First-principles data

When K4UO2(PO4)2 (P42/nmc) is calculated with DFT-r2SCAN, the mean atomic volume is 16.6 Å^3/atom. Measurements on it find a volume of 17.03 Å³/atom (diffraction).
We ran r2SCAN+rVV10 on C4H20FO4P (I41/a) and found that its mean atomic volume is 7.6 Å^3/atom.
We ran r2SCAN+rVV10 on KMgScCl6 (P-31c) and found that its mean atomic volume is 27.0 Å^3/atom.
We ran DFT-r2SCAN on La16Ni8O33 (I-4) and found that its mean atomic volume is 13.3 Å^3/atom.